DFT results

In the lab, CrSi2 (P6222) shows a volume of 12.02 Å³/atom (diffraction). At the LDA level, C40 CrSi2 [P6222] shows a cell volume per atom of 11.3 Å^3/atom. According to r2SCAN, CuY$_{3}$GeS$_{7}$ [P6$_{3}$, hexagonal] (600 K) has a lattice thermal conductivity (k$_{L}$) of 1.1 W m-1 K-1, a κ$_{L}$ (isotopically pure) of 1.1 W m-1 K-1, a lattice thermal conductivity at a crystallite size of 100 nm of 0.95 W m-1 K-1, a phonon thermal diffusivity D$_{ph}$ of 0.57 mm²/s, a constant-volume volumetric heat capacity ρc_v of 1.97 MJ/(m³ K) and a heat-capacity-weighted anharmonic linewidth-to-frequency ratio in percent of 4.4. At the LDA level, Al$_{2}$Cu$_{2}$PdPtTi$_{2}$ [P$\bar{4}$m2, tetragonal] (remark: doubtful: it includes the strain energy of another functional's geometry) shows an E$_{form}$ of -0.67 eV per atom. According to r2SCAN, SnPtNiSc [F$\bar{4}$3m, cubic] has an unscreened intraband plasma energy of 4.56 eV, a lowest volume plasmon energy E$_{p}$ of 13.63 eV, a plasmonic quality factor −ε$_{1}$/ε$_{2}$ at 633 nm of 0.06, a solar absorptance at zero transmittance of 46 %, a luminous transmittance of a 10 nm thick film of 34 % and a mean ε2 over 800–2500 nm (interband only, no Drude term) of 27. At the r2SCAN with HSE06 band edges level, O vacancy in SrGa12O19 [P63/mmc] (site 6h at 0.82 0.64 0.25) (remark: further charges may be stable; By its imaginary polar vibration the perfect crystal would distort at 0 K, and these numbers are for the undistorted form) shows a zero-phonon transition energy for hole capture by the q = +1 defect of 2.37 eV, a relaxation energy for hole capture in charge state +1 of 1.07 eV, an average phonon energy for hole capture in charge state +1 of 49 meV, a Huang–Rhys factor S (lower bound, hole capture, q = +1) of 21.6, a crossing-point barrier for nonradiative multiphonon hole capture by the center in charge state +1 of 0.40 eV and a photoluminescence peak energy for radiative recombination of a valence-band hole with the defect in charge state +1 of 1.31 eV. According to r2SCAN, the (10$\bar{1}$4) surface plane of thallium bismuth ditelluride [R$\bar{3}$m, rhombohedral] has a surface energy of 0.21 J/m^2. According to r2SCAN, PtAsP [P2$_{1}$3, cubic] has a P 3p electron count per atom (filled states) of 3.5 and a centroid of the occupied P 3p PDOS (E$_{VBM}$ = 0) of -4.07 eV. At the r2SCAN+rVV10 level, ZrTaNbO$_{x}$ glass (Zr:Ta:Nb = 50:28:22) (remark: a learned potential made the glass) shows a harmonic lattice specific heat C$_{V}$ at 500 K of 0.469 J/g·K and a harmonic lattice specific heat C$_{V}$ at 600 K of 0.486 J/g·K.